Calculated properties

* LaFeB (P4/nmm): r2SCAN+rVV10 Vzz(La) -19.8 ×10²¹ V/m², quadrupole asymmetry parameter for lanthanum 0.00, abs(CQ) for La 98.7 MHz, highest nuclear quadrupole resonance frequency of lanthanum 21.1 MHz, Vzz(Fe) 0.43 ×10²¹ V/m², quadrupole asymmetry parameter for iron 0.00
* orthorhombic tungsten telluride: rVV10 average volume per atom 27 A^3/atom
* RhCo2Ni (P3m1): DFT-PBEsol net magnetization 1.2 Bohr magnetons per atom
* La2SiO5 (C2/c), +3% biaxial strain in the (001) plane: DFT-r2SCAN ε(0) 14
* calcium scandium oxide (Pnma): DFT-r2SCAN average volume per atom 12 A^3/atom [experiment: volume 12.20 Å³/atom (diffraction)]
* Ca3Al4Cd2 (P-62m): DFT-r2SCAN E_f -0.3 eV atom⁻¹
* Zn3BeTe4 (I-42m), Zn on Te's site: r2SCAN+rVV10 with HSE06 band edges ZPL (h⁺ capture at q = -1) 1.46 eV, relaxation energy for hole capture in charge state -1 0.28 eV, average vibrational quantum for hole capture by a center of charge -1 26 meV, lower limit on the Huang–Rhys factor for hole capture by a center of charge -1 10.8, classical barrier for nonradiative hole capture in charge state -1 1.26 eV, free-to-bound emission peak (radiative hole capture, initial q = -1) 1.18 eV
* PaSnBr₆ (C2/m): r2SCAN+rVV10 maximum spin moment within an atomic sphere 0.97 μ_B
* Ag₅Br₂F₅ (P1̄): DFT-r2SCAN Vzz(Br) 25.6 ×10²¹ V/m², quadrupole asymmetry parameter for bromine 0.98, abs(CQ) for Br 191 MHz, highest nuclear quadrupole resonance frequency of bromine 110 MHz
* CsS₃ (P1̄): r2SCAN+rVV10 shifted to the HSE06 gap 589 nm refractive index along an indicatrix axis inclined at 15° to a 2.04, n(589 nm) at 14° from c 2.16, index of refraction at 589 nm along a principal axis tilted 15° from b 2.59
* Ta₉Cu (Cmmm): PET-OMat-S (machine-learned potential) E_f 0.0 eV atom⁻¹
* LiCu4In (F-43m): DFT-r2SCAN volumetric mass density 7.50 g/cc, energy relative to the most stable decomposition products 24 meV atom⁻¹, cohesive energy per atom 3.36 eV atom⁻¹, density of states at the Fermi level 0.39 per eV per atom